Simulation summary

## CaCd in Pm-3m, on the lattice of SrCd
DFT (PBE) results
bulk modulus: 14 GPa

## ZnTe in No. 216, +1% strain applied along the [111] axis
DFT (PBEsol) results
volume: 28 Å³/atom
experiment: unstrained ZnTe (F-43m): volume 28.22 Å³/atom (diffraction)

## InZnYb in No. 194
DFT (r2SCAN) results
density: 8.64 g/cm³
energy above competing phases: 6 meV/atom
cohesive energy: 2.44 eV/atom
states at Fermi level: 0.69 per eV per atom

## Mn2TlAsSe in I4mm
hybrid DFT (HSE06) results
computed band gap: 1.5 eV

## Pt3Rh in No. 221
PET-OMAD-S (machine-learned potential) results
bulk modulus: 272 GPa

## Mn13Na10P12 in No. 115
DFT (r2SCAN) results
density: 3.35 g/cm³
energy above competing phases: 6 meV/atom
cohesive energy: 3.35 eV/atom

## CuRuWTi in No. 99
MACE-MPA-0 (machine-learned potential) results
elastic constant C44: 86.11 GPa
Poisson's ratio (Hill average): 0.348
longitudinal speed of sound in a polycrystal: 5.095 km/s
transverse speed of sound in a polycrystal: 2.460 km/s
elastic Debye temperature: 338.2 K

## BiRbCs2F6 in No. 14
hybrid DFT (HSE06) results
computed least direct gap: 6.44 eV
computed band gap with spin-orbit coupling: 5.44 eV

## Cr2SbO6 in No. 4
r2SCAN+U results
volume: 10 Å³/atom

## NiHfH3 in No. 63
r2SCAN, harmonic results
ratio of the lowest phonon gap's upper edge to its lower (1 if there is no gap) by r2SCAN: 3.4
top of the phonon spectrum by r2SCAN: 1370 cm⁻¹
lowest optical phonon at Γ (negative if imaginary) by r2SCAN: 94 cm⁻¹
mean frequency of Ni's vibrations by r2SCAN: 181 cm⁻¹
root-mean-square displacement of Ni along one axis at 298 K by r2SCAN: 0.076 Å
root-mean-square displacement of Ni along one axis at 0 K by r2SCAN: 0.0422 Å

## PbMn2O6C in No. 148
r2SCAN+rVV10 results
computed least direct gap: 1.14 eV

## zinc-blende BeSe in F-43m, +0.75% uniaxial strain along [111]
DFT (r2SCAN) results
volume: 17 Å³/atom

## MoCa3O6 in No. 14
DFT (r2SCAN) results
density: 4.06 g/cm³
energy above competing phases: 8 meV/atom
cohesive energy: 5.83 eV/atom

## Sc2BC2 in No. 139
PET-OMAD-S (machine-learned potential) results
volume: 12 Å³/atom

## beta-Sn, under biaxial strain of +2.4% in the (001) plane
PET-OMAD-S (machine-learned potential) results
volume: 28 Å³/atom
experiment: unstrained Sn (I41/amd): volume 27.06 Å³/atom (298 K, diffraction)

## hcp K in No. 194
PBE+D4 results
remark: doubtful: the cell may not be fully relaxed
resistivity times mean free path, ρλ (in the basal plane): 22.03 10⁻¹⁶ Ω m²
resistivity times mean free path, ρλ (along c): 22.10 10⁻¹⁶ Ω m²
energy relative to the bcc structure: -6.60 meV/atom

## La2Se2S in No. 164
vdW-DF-cx results
remark: doubtful: it relaxed to a cell whose proportions differ from the given one's by over 8%
mean electron mass: 0.41 m_e

## VOBr2 in No. 44, double counting: following, kelvin: 600
PBEsol+DMFT at 600 K, paramagnetic results
gap of the paramagnet by DMFT: 0.7 eV
paramagnet's largest lasting local moment along one axis by DMFT: 1.1 μB
largest instantaneous local moment along one axis by DMFT: 1.70 μB

## In4Cu3Sr8N5 in No. 71
r2SCAN+rVV10 results
least plasma energy over polarisations: 0.51 eV
share of sunlight that a flat surface absorbs: 57 %
plasmonic quality −ε1/ε2 at 1064 nm: 0.00
reflectance at 1064 nm: 32 %
transmittance of daylight through a film 10 nm thick: 32 %
contrast of the reflectance between polarisations at 1064 nm: 15 points

## beta-BiKS2
DFT (r2SCAN) results
electronic permittivity: 6.91
lowest optical vibration at Γ: 61 cm⁻¹
highest vibration at Γ, with the longitudinal shift: 271 cm⁻¹
lowest polar vibration: 61 cm⁻¹
static birefringence: 5.34

## Ca5Ge3 in No. 140
a learned potential, Reuss's bound at 300 K, on a structure that the potential relaxed and DFT didn't results
Reuss bulk modulus at 300 K by a learned potential: 39.3 GPa

## AgO in No. 131
PET-OMAD-S (machine-learned potential) results
lowest optical phonon at the zone centre (negative if imaginary): 114.1 cm⁻¹

## Ge2WCrTe6 in No. 146, 2D sheet, layer count 1
PBE+D3(BJ) results
remark: doubtful
cleavage energy: 0.6 J/m2

## IrF3 in No. 167
DFT (PBE) results
remark: doubtful
mean electron mass: 7.60 m_e